1. BaTiO₃/SrZr₀.₂₅Sn₀.₇₅O₃ heterostructure (substrate: BaTiO₃(001)): a dielectric-dependent hybrid with spin–orbit coupling (remark: this method failed a lab check: barrier for electrons) conduction band offset Ec(second layer) − Ec(first layer) 1.397 eV
2. BaSiN₂ in Pnma, orthorhombic: r2SCAN shifted to the HSE06 gap long-wavelength refractive index 2.28, high-frequency dielectric constant 5.18, index of refraction n for 589 nm light 2.37, optical anisotropy Δn in the long-wavelength limit 0.019, birefringence value (Δn) at λ = 589 nm 0.017, Abbe number 19
3. Rb₂MgI₂Cl₂ in I4/mmm, tetragonal: r2SCAN shifted to the HSE06 gap with spin–orbit coupling long-wavelength refractive index 1.78, high-frequency dielectric constant 3.18, index of refraction n for 589 nm light 1.82, optical anisotropy Δn in the long-wavelength limit 0.043, birefringence value (Δn) at λ = 589 nm 0.051, Abbe number 31
4. RbCe2S6 in Immm: r2SCAN+rVV10 DOS at the Fermi level 0.52 per eV per atom
5. Al₄SiC₄ in P6₃mc, hexagonal, -3% biaxial strain in the (0001) plane: DFT (PBEsol) CBM effective mass 0.33 m_e
6. Ca₃PtZn₂ in Pnma, orthorhombic: DFT (r2SCAN) electrical resistivity due to phonon scattering at room temperature in the direction of highest conductivity, calculated with r²SCAN 30.64 μΩ cm, ratio of the largest to the smallest principal resistivity calculated with r2SCAN 2.89, Ziman resistivity ρe-ph at T = 77 K (r²SCAN) 10.23 μΩ cm, temperature coefficient of resistivity (TCR) due to electron-phonon scattering at room temperature, calculated with r2SCAN 0.347 % per K, τ_Drude (300 K, r2SCAN) 11.3 fs, ħω_p (r²SCAN) 2.90 eV
7. PbFe2S4 in I4/m: DFT (PBEsol) lowest optical phonon frequency at Γ (imaginary shown as negative) -48.84 1/cm
8. Na₂Ag₃MgTe₄ in P-3m1, trigonal: DFT (r2SCAN) mass density 5.40 g cm⁻³, energy above the lowest-energy combination of other phases 27 meV per atom, atomisation energy per atom 2.75 eV/atom, density of states at the Fermi energy 0.56 per eV per atom
9. LiYS₂ in I4₁/amd, tetragonal: hybrid DFT (HSE06) volume 20.4 Å^3/atom
10. baddeleyite-type hafnium oxide, substitutional Si impurity at the Hf site next to a F interstitial defect: hybrid DFT (HSE06) (remark: the host may rearrange around Si_Hf–F_i(0); Si_Hf–F_i can rearrange into a lower defect; the host may rearrange around F_i(0); F_i can rearrange into a lower defect) pairing energy (> 0 is attractive) for neutral defects 0.90 eV
11. K₂NaMnO₄ in Fddd, orthorhombic: r2SCAN+U Vzz(Na) 0.82 ×10²¹ V/m², sodium electric field gradient (EFG) asymmetry parameter 0.57, magnitude of the Na quadrupole coupling constant 2.06 MHz, highest zero-field quadrupole resonance frequency of the Na nuclei 1.09 MHz, Vzz(Mn) 0.80 ×10²¹ V/m², manganese electric field gradient (EFG) asymmetry parameter 0.67
12. Ga₂SbAs in I-42d, tetragonal: r2SCAN+rVV10 and r2SCAN maximum thickness-shear electromechanical coupling coefficient k² 0.8 %, largest effective transverse piezoelectric coefficient of a clamped film 0.23 C/m², maximum piezoelectric energy-harvesting figure of merit (FOM) 0.4 GPa
13. Ta₂O₃(TeO₃)₂ in P2₁/c, monoclinic, substitutional F impurity at the O site, site 4e at 0.28 0.07 0.91: hybrid DFT (HSE06) (remark: further charges may be stable) (+1/−1) thermodynamic transition level above the valence band edge 3.75 eV, (+1/−1) thermodynamic transition level below the conduction band edge 0.93 eV
14. (010) ScPtGa₂ surface in Cmcm, orthorhombic, Sc termination above 2 Ga: DFT (r2SCAN) azimuthally averaged tensile surface stress 0.9 N/m
15. iron diselenide in Pa-3, cubic: DFT (r2SCAN) constant-volume specific heat capacity at 298 K 0.317 J g⁻¹ K⁻¹
16. Mg3HgSe4 in R-3m: DFT (r2SCAN) (remark: doubtful) static k value 30.2
17. (114) CuIn₃Sb₂Te₂ surface in P-4m2, tetragonal: the study of adsorption in HSE06+D4 (starting from r2SCAN+rVV10's structures) HSE06-D4 Ead of O 1.21 eV, HSE06-D4 Ead of S -0.08 eV, HSE06+D4 adsorption energy difference (O minus S) 1.291 eV
18. AlSe in Cm: MACE-MPA-0+D3(BJ) (machine-learned potential) incompressibility 39 GPa
19. BIBO (bismuth triborate): r2SCAN, corrected for spin-orbit coupling theoretical Eg 3.99 eV [observed: band gap 4.55 eV (single crystal)]
20. Ti2GaN in R3m: MACE-MPA-0 (machine-learned potential) (remark: without LO-TO splitting) highest Γ-point phonon frequency 513 1/cm
21. PdH2S4O14 in P21/c: r2SCAN+rVV10 slope of Eg versus pressure -30.5 meV/GPa, theoretical band gap volume deformation potential 0.71 eV, theoretical direct band gap deformation potential ∂Eg,dir/∂ln V -0.68 eV, fractional change in magnetic moment per fractional change in volume 0.00, bulk modulus 23.3 GPa
22. orthorhombic silicon diselenide: DFT (PBE) E_f -0.46 eV/atom [observed: formation enthalpy -0.61 eV/atom (298 K, thermochemical tables)]
23. MnTaS₄ in P2/m, monoclinic: r2SCAN+rVV10 magnetization 0.38 T, spin polarization of the density of states at the Fermi level 46 %
24. Ag₂GaAlTe₄ in I-4, tetragonal, hole transport: HSE06 with spin–orbit coupling Seebeck coefficient at 600 K and a carrier concentration of 1e+18 cm⁻³ 534 uV/K, Seebeck coefficient at 600 K and a carrier concentration of 1e+19 cm⁻³ 341 uV/K, Seebeck coefficient at 600 K and a carrier concentration of 1e+20 cm⁻³ 178 uV/K, Seebeck coefficient at 600 K and a carrier concentration of 1e+21 cm⁻³ 65 uV/K
25. Ga₃O₃(PO₄) in R3m, rhombohedral, O interstitial, in the growth that favours it most: r2SCAN with HSE06 band edges formation energy (EF = Eg/2) 4.05 eV
26. RbSmS₂(10-14) on a BiNbO₄(100) substrate: r2SCAN+rVV10 work of interfacial separation 0.87 J/m^2, d_min (film–substrate) 2.30 Å, dipole-induced potential shift at the interface -0.73 eV
27. PdPt₃Au in C2/m, monoclinic: DFT (r2SCAN) avg. Bader vol. (Pd) 14.2 Å^3, avg. Bader vol. (Pt) 16.1 Å^3, avg. Bader vol. (Au) 16.2 Å^3
28. SrHg(111) on a VIr₃(111) substrate: r2SCAN+rVV10 work of interfacial separation 2.62 J/m^2, d_min (film–substrate) 2.83 Å, Φ(film) − Φ(substrate) -2.31 eV
29. P-4m2 InGaP2(001) [zincblende (100)] on I4/mmm Ba4As2O(001): r2SCAN+rVV10 with HSE06 band edges valence band offset Ev(film) − Ev(substrate) -0.51 eV, conduction band offset Ec(film) − Ec(substrate) 0.14 eV
30. marcasite-type ruthenium diantimonide, substitutional Ge impurity at the Sb site: r2SCAN with HSE06 band edges (remark: further charges may be stable) (+1/−1) thermodynamic transition level above the valence band edge 0.16 eV, (+1/−1) thermodynamic transition level below the conduction band edge 0.33 eV
31. CsAgPSe₃ in P2₁/c, monoclinic: DFT (r2SCAN) ε_elec from r2SCAN 5.21
32. (100) Si₂GeSn surface in Ama2, orthorhombic, 12.1 Å film, hydrogen-capped: HLE17 surface IP 5.80 eV